Computed values

crystal & symmetry & functional & result & expt. \\
\hline
cubic EuO (europium(II) oxide) & Fm-3m & r²SCAN+U & Curie temperature 146 K; mean field temperature 177 K; Curie Weiss temperature 177 K & Curie temperature 69 K (undoped), Curie-Weiss temperature 76.9 K (single crystal, insulating, y about 0.000 in Eu(1+y)O, Faraday method susceptibility) \\
trigonal FeMnLiF6 & P321 & r²SCAN+U & Curie temperature 162 K; mean field temperature 258 K; Curie Weiss temperature -236 K & Curie temperature 112.7 K (β, ferrimagnet; ordering of 2d sublattice, 1a Fe unsplit to 4.2 K, Mössbauer spectroscopy) \\
monoclinic Co3TeO8 & C2/c & r²SCAN+U+rVV10 & Curie temperature 25 K; mean field temperature 77 K; Curie Weiss temperature 77 K; magnon bandwidth 77 meV & - \\
Sc5Co2Te & I4/mcm & r²SCAN & Curie temperature 105 K; mean field temperature 144 K; Curie Weiss temperature 144 K; magnon bandwidth 269 meV & - \\
Sr3CuRhO6 & C2/c & r²SCAN & Curie temperature 26 K; mean field temperature 54 K; Curie Weiss temperature -50 K; magnon bandwidth 30 meV & - \\
orthorhombic Rh8Eu3B6 & Fmmm & r²SCAN+U & Curie temperature 67 K; mean field temperature 98 K; Curie Weiss temperature 97 K; magnon bandwidth 12 meV & - \\
monoclinic PbNa5O5 & C2/m & r²SCAN & Curie temperature 116 K; mean field temperature 236 K; Curie Weiss temperature 235 K; magnon bandwidth 678 meV & - \\
monoclinic MoScCa2O6 & P21/c & r²SCAN+U & Curie temperature 12 K; mean field temperature 20 K; Curie Weiss temperature 20 K; magnon bandwidth 30 meV; spin wave stiffness 25 meV Å²; exchange stiffness 0.08 pJ/m & - \\
triclinic VSc2MgO6 & P1 & r²SCAN+U & Curie temperature 4.9 K; mean field temperature 6.2 K; Curie Weiss temperature 6.2 K; magnon bandwidth 4.4 meV; spin wave stiffness 15 meV Å²; exchange stiffness 0.06 pJ/m & - \\
Ti6FeZn & I4/mmm & r²SCAN & Curie temperature 394 K; mean field temperature 481 K; Curie Weiss temperature 481 K; magnon bandwidth 200 meV & - \\
monoclinic FeF2 (ferrous fluoride) & C2/m & r²SCAN+U & Curie temperature 43 K; mean field temperature 60 K; Curie Weiss temperature -40 K; magnon bandwidth 11 meV; spin wave stiffness 43 meV Å²; exchange stiffness 0.60 pJ/m & FeF2 (P42/mnm): highest magnon energy 9.79 meV (by inelastic neutron scattering); FeF2 (amorphous): Curie temperature 21 K; FeF2 (body-centred tetragonal, P42/mnm): Curie-Weiss temperature -117 K \\
Ba3Sc2TaO9 & P-3m1 & r²SCAN & Curie temperature 140 K; mean field temperature 235 K; Curie Weiss temperature 235 K; magnon bandwidth 650 meV & - \\
monoclinic TaK2Br6 & P21/c & r²SCAN+rVV10 & Curie temperature 20 K; mean field temperature 25 K; Curie Weiss temperature 25 K; magnon bandwidth 22 meV; spin wave stiffness 115 meV Å²; exchange stiffness 0.16 pJ/m & - \\